Computed values

Q: What does r2SCAN+rVV10 give for Be$_{2}$Na$_{2}$GeSe (Pmm2, No. 25)?
A: The cell volume per atom is 19.5 Å³ per atom.

Task: estimate the HSEsol result for $\mathrm{V_{Zn}}^{0}$ in ZnMgO$_{2}$ (P3m1, No. 156) (36-atom simulation cell).
Answer: calculated widest band gap in the vicinity of the Fermi level 2.770 eV, calculated HOMO-LUMO energy gap ΔE$_{HL}$ 0.061 eV, net spin magnetic moment per cell 2 Bohr magnetons and maximum local spin moment 0.344 Bohr magnetons
As measured, ZnMgO2 (alloy, P63mc) has a band gap of 4.5 eV (film).

Task: estimate the PBEsol result for TiTaC (R3m).
Answer: bulk elastic modulus 198 GPa

Task: estimate the rev-vdW-DF2 result for NaGe$_{2}$Cl$_{5}$ (C2, No. 5).
Answer: formation energy -1.20 eV atom⁻¹

Task: estimate the PBEsol result for Ti$_{2}$HfN$_{3}$ (I4/mmm, No. 139).
Answer: DOS within ~0.2 eV of E$_{F}$ 0.353 states/eV per atom, G$_{Hill}$ 181.9 GPa, Hill Young's modulus E$_{H}$ 449.0 GPa, elastic stiffness coefficient c$_{11}$ 536.4 GPa, elastic stiffness coefficient c$_{12}$ 219.5 GPa and elastic stiffness coefficient c$_{13}$ 114.2 GPa

Q: What does PBEsol give for Ca$_{4}$Se$_{3}$O (Pm$\bar{3}$m, No. 221)?
A: The mean electronic dielectric constant ε$_{∞}$ is 5.587, the long-wavelength index of refraction (isotropic average) is 2.364 and the birefringence n$_{∥}$ − n$_{⊥}$ relative to the optic axis is 0.000.

Task: estimate the r2SCAN result for MoTaAs$_{2}$ (P$\bar{6}$m2, No. 187).
Answer: density ρ 10.58 g/cc, energy above the lowest-energy combination of other phases 66 meV/atom, cohesion energy 5.24 eV atom⁻¹ and density of states at the Fermi energy 0.54 per eV per atom

Task: estimate the HSE06 result for Ga$_{3}$B$_{2}$NP$_{4}$ (R3m, No. 160).
Answer: calculated lowest direct band-gap energy E$_{dir}$ 0.468 eV

Task: estimate the r2SCAN result for CsCdP (P63/mmc).
Answer: bulk elastic modulus 31 GPa

Q: What does LDA give for ScAlGaN3 (P3m1)?
A: The formation energy is -1.37 eV atom⁻¹.

Task: estimate the r2SCAN+rVV10 result for SiB$_{3}$N$_{3}$H$_{4}$ (C2, No. 5).
Answer: density ρ 1.48 g/cc, energy above the lowest-energy combination of other phases 12 meV/atom and cohesion energy 5.07 eV atom⁻¹

Task: estimate the PET-OMat-S (machine-learned potential) result for CdTl$_{2}$Cl$_{4}$ (I4/mmm, No. 139).
Answer: formation energy -1.20 eV atom⁻¹